First-principles data

formula, symmetry, case, theory, remark, result, experimental value
trigonal C₈H₂I₃NO₄Pb, "P3₁, trigonal", -, r2SCAN+rVV10, -, calculated lowest direct bandgap including spin-orbit interaction 2.48 eV, -
orthorhombic Co₅Rh, "Amm2, orthorhombic", -, r2SCAN meta-GGA, -, Co 3d PDOS at E_F (states/eV/Co atom) 0.70; Rh 4d PDOS at E_F (states/eV/Rh atom) 0.50, -
orthorhombic GaSe (gallium selenide), "Pnnm, orthorhombic", -, TPSS, -, calculated band gap E_g 1.25 eV, GaSe (P-6m2): band gap = 2.0 eV (300 K)
SrHfO₃ (010) grown on Ge (100), -, -, r2SCAN+rVV10 with dielectric-dependent hybrid r2SCAN band edges, this method missed its lab check, valence band offset of SrHfO₃ with respect to Ge -4.11 eV; conduction band offset of SrHfO₃ with respect to Ge 2.09 eV, the interface of SrHfO3 with Ge: valence band offset = 3.27 eV (Ge's edge is the higher)
rhombohedral CaCl₆MnTl₂, "R3̄, rhombohedral", -, r2SCAN+U+rVV10, -, magnitude of e²qQ/h at the Cl site 10.5 MHz; highest zero-field quadrupole resonance frequency of the Cl nuclei 5.24 MHz, -
tetragonal Ge₂IrPtSr, "P4/nmm, tetragonal", -, r2SCAN meta-GGA, -, compression modulus 122 GPa, -
FeAl3Si2, Pbcn, -, r2SCAN meta-GGA, -, compression modulus 126 GPa, -
rhombohedral BaPdSiSr, "R3m, rhombohedral", -, r2SCAN+rVV10, -, E_exf 36.5 meV/Å²; exfoliation energy per atom 149 meV atom⁻¹; work function of the layer 2.71 eV; layer thickness between outermost atomic planes 3.90 Å; strain ε of the layer when freed from the bulk 2.3 %, -
monoclinic ordered Sn₀.₅Ge₀.₅Se₀.₅Te₀.₅, "P2₁/m, monoclinic", +1% uniaxial strain parallel to [010], r2SCAN+rVV10, -, lowest q = 0 optical phonon frequency ν_opt (minus sign if imaginary) 28.46 cm⁻¹, -
o-hafnium oxide, "Pca2₁, orthorhombic", vacancy–H complex (V_Hf–Hᵢ), HSE06 hybrid DFT, v_Hf–H_i(-5) may not be converged, E(3-/5-) - E_VBM 5.21 eV; E_CBM - E(3-/5-) 0.88 eV, -
hexagonal C₂SiTi, "P6₃mc, hexagonal", -, MACE-MPA-0 (machine-learned potential), -, lowest q = 0 optical phonon frequency ν_opt (minus sign if imaginary) 116.2 cm⁻¹, -
orthorhombic AsLiSr, "Pnma, orthorhombic", -, r2SCAN+SOC, -, intrinsic σ/τ at 900 K 0.00078 ×10¹⁸ per Ω m s, -